DFT results

| Formula | Space group | System | Functional | Remark | Result | experiment |
|---|---|---|---|---|---|---|
| La$_2$Pd$_2$Ag | P4/mbm | - | r2SCAN meta-GGA | - | energy above the ground-state hull 10 meV/atom; atomization energy per atom 4.50 eV/atom; total density of states (TDOS) at E$_F$ 0.74 per eV per atom; γ$_{band}$ 8.70 mJ/(mol K²); volumetric mass density 8.21 g/cc | - |
| beta-cobalt aluminide (CoAl) | - | - | r2SCAN meta-GGA | - | linear CTE α$_{avg}$ (300 K) 8.444 ppm/°C; Grüneisen γ(300 K) 1.600; isobaric heat capacity C$_p$ at T = 300 K 43.30 J/(mol K); entropy at 298.15 K 40.10 J/(mol K) | standard entropy 54.4 J/(mol K) (cubic, 298 K) |
| ruthenium ditelluride (RuTe$_2$) | Pa-3 | P = 1 GPa | DFT (PBEsol) | - | lowest zone-center optical phonon frequency (negative if imaginary) 100.8 cm⁻¹; linear CTE α$_{avg}$ (300 K) 6.683 ppm/°C; Grüneisen γ(300 K) 1.526; isobaric heat capacity C$_p$ at T = 300 K 71.34 J/(mol K); entropy at 298.15 K 96.09 J/(mol K) | RuTe2 (Pa-3) at ambient pressure: heat capacity 72.42 J/(mol K) (powder, 298.15 K, adiabatic calorimetry), standard entropy 94.95 J/(mol K) (powder, 298.15 K, adiabatic calorimetry) |
| Sc$_2$BiTe | R3m | - | r2SCAN+rVV10 | - | energy above the ground-state hull 99 meV/atom; atomization energy per atom 4.40 eV/atom; total density of states (TDOS) at E$_F$ 0.48 per eV per atom; γ$_{band}$ 4.56 mJ/(mol K²); volumetric mass density 6.72 g/cc; formation enthalpy with spin-orbit coupling -1.015 eV/atom | - |
| SrMnPF | P4/nmm | - | r2SCAN meta-GGA | - | constant-volume heat capacity at 50 K 19.6 J/(mol K); constant-volume heat capacity at 100 K 52.0 J/(mol K); constant-volume heat capacity at 200 K 82.0 J/(mol K); constant-volume heat capacity at 298 K 90.8 J/(mol K); constant-volume heat capacity at 600 K 97.6 J/(mol K); constant-volume heat capacity at 1000 K 98.8 J/(mol K) | - |
| Y$_6$NiPd$_2$ | P2$_1$/c | - | r2SCAN meta-GGA | - | energy above the ground-state hull 50 meV/atom; atomization energy per atom 4.63 eV/atom; total density of states (TDOS) at E$_F$ 0.89 per eV per atom; γ$_{band}$ 18.99 mJ/(mol K²); volumetric mass density 5.62 g/cc | - |
| TiVMn | Imma | - | r2SCAN meta-GGA | - | energy above the ground-state hull 12 meV/atom; atomization energy per atom 4.33 eV/atom; total density of states (TDOS) at E$_F$ 0.41 per eV per atom; γ$_{band}$ 2.91 mJ/(mol K²); volumetric mass density 5.92 g/cc | - |
| WCo$_5$(10-10) | P-62m | film thickness 7.5 Å | PBEsol+DMFT | - | electronic specific heat coefficient 85.26 mJ/(mol K²) | - |
| FeHf$_8$Te$_6$ | Pmmn | - | r2SCAN meta-GGA | - | energy above the ground-state hull 24 meV/atom; atomization energy per atom 5.29 eV/atom; total density of states (TDOS) at E$_F$ 0.50 per eV per atom; γ$_{band}$ 17.5 mJ/(mol K²); volumetric mass density 9.95 g/cc; formation enthalpy with spin-orbit coupling -0.671 eV/atom | - |
| Ca$_3$Gd$_4$O$_9$ | R3 | - | r2SCAN meta-GGA | - | constant-volume heat capacity at 50 K 74 J/(mol K); constant-volume heat capacity at 100 K 171 J/(mol K); constant-volume heat capacity at 200 K 288 J/(mol K); constant-volume heat capacity at 298 K 338 J/(mol K); constant-volume heat capacity at 600 K 381 J/(mol K); constant-volume heat capacity at 1000 K 392 J/(mol K) | - |
| Zr$_3$Pd$_{12}$Ag | P4/mmm | - | r2SCAN meta-GGA | - | energy above the ground-state hull 0.0 meV/atom; atomization energy per atom 4.99 eV/atom; total density of states (TDOS) at E$_F$ 0.28 per eV per atom; γ$_{band}$ 10.4 mJ/(mol K²); volumetric mass density 10.83 g/cc | - |
| NdPt2Ge2 | I4/mmm | - | r2SCAN meta-GGA | 4f levels left out | energy above the ground-state hull 101 meV/atom; total density of states (TDOS) at E$_F$ 0.50 per eV per atom; γ$_{band}$ 5.90 mJ/(mol K²); volumetric mass density 11.82 g/cc; formation enthalpy with spin-orbit coupling -0.881 eV/atom | - |